DFT results

At the r²SCAN level, Ta4FeP [#124] shows a volume of 15.6 Å³ per atom.
At the GGA-PBE level, antifluorite sodium telluride shows a volume of 32.9 Å³ per atom. As measured, Na2Te (Fm-3m) has a volume of 32.60 Å³/atom (diffraction).
At the r²SCAN level, NbW [#67] shows a volume of 16.8 Å³ per atom.
At the r²SCAN level, Mg2TaN3 [#144] shows a volume of 10.4 Å³ per atom.